Q: What cell volume has been measured for Co (α, hcp, P63/mmc, 2 atoms per cell, 298 K)?
A: 22.02 Å³, or 11.01 Å³ per atom.

Q: What cell volume has been measured for HfSiS (tetragonal PbFCl type, P4/nmm, Z = 2)?
A: 99.12 Å³, or 16.52 Å³ per atom.